r²SCAN+U predicts that K3Mn2F9 (R3m, #160) has an E_form of -2.88 eV per atom.
DFT-PBE predicts that FeCl2 (iron(II) chloride) (R-3, #148) has a calculated bandgap energy of 0.15 eV.
VASP (PBEsol with hybrid band edges) gives GaAs:Be,Sb with 40% GaP ([Be] = 10^17.9 cm⁻³, [Sb] = 10^20.5 cm⁻³, growth temperature 1000 °C, anion share 0.5) a log10 of the hole concentration in cm⁻³ of 17.82, an acceptor ionization energy of 0.0278 eV and a chemical potential excess over saturation of -0.0579 eV.
PET-OMAD-S (machine-learned potential) predicts that TaNbC (P3m1, #156) has a volume of 13.7 Å^3/atom.
r²SCAN+U predicts that KSrFe2O3F3 (Pmma, #51) has a volume of 12.6 Å^3/atom.
DFT-r2SCAN predicts that YWC2 (Pnma, #62) has a density of 9.46 g/cc, an atomization energy per atom of 7.21 eV per atom and an electronic density of states at the Fermi level N(E_F) of 0.28 per eV per atom.
DFT-r2SCAN predicts that LuFeB2 (Pnma, #62) has a maximum local moment m_max of 1.88 μB, a magnetic polarization J of 0.00 T, a magnitude of the spin polarization at the Fermi level of 0.0 % and a magnetic energy difference ΔE = E_other − E_FM (lowest-energy other order) of -6 meV per magnetic atom.
r²SCAN+U predicts that Li5Mn2O2F8 (P1, #1) (remark: the magnetic order is undecided) has a total magnetic moment per atom of 0.00 μ_B/atom.
DFT-HSE06 gives WTeO6 (P21/c, #14) an E_form of -1.42 eV per atom.
DFT-r2SCAN gives TiCuSiP (P4/nmm) a density of 5.20 g/cc, a formation energy with respect to competing phases of 69 meV atom⁻¹, an atomization energy per atom of 4.77 eV per atom and an electronic density of states at the Fermi level N(E_F) of 0.22 per eV per atom.
rev-vdW-DF2 gives Sc3GaC (Pm-3m, #221) a calculated bandgap energy of 0.00 eV.
r²SCAN+rVV10 gives RbFeBeAs2 (Cmme, #67) a maximum local moment m_max of 3.00 μB, a magnetic polarization J of 0.00 T and a magnetic energy difference ΔE = E_other − E_FM (lowest-energy other order) of -334.8 meV per magnetic atom.
PBEsol+DMFT at 600 K with J = 0.5 eV predicts that cubic LaNiO3 (j: 0.5, double counting: following, kelvin: 600) has a proportion of states on the magnetic ions at the poorer edge of the DMFT band gap, defined as 0 if the gap is absent or set by a broad band of 0.0 %.
DFT-PBE gives SrIr2Be2 (I4/mmm, #139) an E_form of -0.24 eV per atom.
revTPSS gives CSi3 (P3m1) a mean density of states in a window of roughly ±0.2 eV centred on E_F of 0.243 states/eV per atom and a ⟨v_F⟩ of 5.727 10⁵ m/s.
DFT-HSE06 predicts that Lu2CdTe4 (Fd-3m) has a calculated bandgap energy of 0.68 eV.
DFT-r2SCAN predicts that Ti4Nb5O9 (Pmmm, #47) has a calculated bandgap energy of 0.00 eV.
DFT-r2SCAN predicts that VMoFe (I4mm, #107) has an E_form of 0.07 eV per atom.
DFT-HSE06 gives Mg2ZnAs2 (P3m1) a calculated bandgap energy of 1.14 eV.
PET-OMat-S (machine-learned potential) predicts that IrPdNi2Si4 (Pm, #6) has a bulk elastic modulus of 170 GPa.
DFT-r2SCAN predicts that TaSi2C3 (P3m1, #156) has a density of 6.500 g/cc, an avg. NN distance r_NN of 1.931 Å, a unit cell dimension a of 3.164 Å, a c-axis length of 8.051 Å and a mean distance d_avg of the 4 nearest atoms from the Ta site of 2.071 Å.
anisotropic Eliashberg theory in r²SCAN predicts that Ti2Cu2SiP (P4mm, #99) has a r2SCAN superconducting critical temperature from the anisotropic Eliashberg equations of 0.0 K.
DFT-r2SCAN predicts that LaRh4In4 (P4/nmm) has a density of 9.53 g/cc and an electronic density of states at the Fermi level N(E_F) of 0.42 per eV per atom.
DFT-PBEsol gives Sc2TiSiO7 (Cm, #8) (uniaxially strained by +1% along [100], zero transverse strain) (remark: doubtful) a reciprocal of the direction-averaged inverse hole effective mass of 5.069 m_0.
PET-MAD-S 1.6 (machine-learned potential) gives W2MoN3 (P3m1, #156) ((0001) biaxial strain, ε = +1%) a volume of 12.0 Å^3/atom.
r²SCAN+SOC predicts that LaAuGe (P63mc, #186) (+0.8% strain applied along the [0001] axis) (remark: doubtful) has a mean density of states in a window of roughly ±0.2 eV centred on E_F of 0.221 states/eV per atom.
PBE+U predicts that YCoNb2O8 (P2/c, #13) has a total magnetic moment per atom of 0.00 μ_B/atom.
As measured, WS2 (R3m) has a volume of 17.74 Å³/atom (diffraction). DFT-PBE predicts that WS2 (Pm) has a volume of 22.4 Å^3/atom.
r²SCAN+rVV10 predicts that ordered Mg0.75Hg0.25Te (P-43m, #215) has a density of 4.95 g/cc, a formation energy with respect to competing phases of 84 meV atom⁻¹ and an atomization energy per atom of 2.75 eV per atom.
DFT-PBEsol gives TiAl2 (Cmmm, #65) a θ_D from elastic constants of 641.4 K.
DFT-HSE06 gives Hf3SnO8 (P2, #3) an E_form of -3.12 eV per atom.
DFT-r2SCAN gives GeSc2TiO6 (R3) a calculated minimum vertical band gap of 1.977 eV.